Crystal, Symmetry, Case, experiment, Method, Remark, Result
CsMnZrF7, Cmcm, -, -, r²SCAN+U, -, energy above the hull (EAH) 0.0 meV per atom; crystallographic density Dx 4.33 g/cc
CaInGeH, P3m1, -, -, optB88-vdW, -, volume per atom 20 A^3/atom
tellurium trioxide (TeO3), Pnna, -, TeO3 (R-3c): volume = 11.35 Å³/atom (diffraction), r2SCAN meta-GGA, -, volume per atom 13 A^3/atom
orthorhombic MnAl6, -, -, -, TM, -, "near-Fermi-level density of states (DOS, window half-width ≈ 0.4 eV) 0.346 states/eV per atom"
WHfS4, P-6m2, on the lattice of WMoS4, -, r²SCAN+D3(BJ), -, lowest q = 0 optical phonon frequency ν_opt (minus sign if imaginary) 23.82 cm⁻¹
LiLuO2, I4_1/amd, "+1.5% biaxial strain in the (110) plane, other dimensions held", -, GGA-PBEsol, -, hole effective mass (harmonic mean over directions) 1.001 m0; strain energy per atom 3.742 meV per atom; mean biaxial stress (tension positive) 3.803 GPa
"Er3Si5/Si (110) contact, with segregated Se", -, -, -, r²SCAN with HSE06 band edges, this method failed its lab check; 4f levels left out, electron barrier height 0.36 eV; hole barrier height 0.76 eV
V3Te2, I4/mmm, -, -, r²SCAN+rVV10, -, volume per atom 20 A^3/atom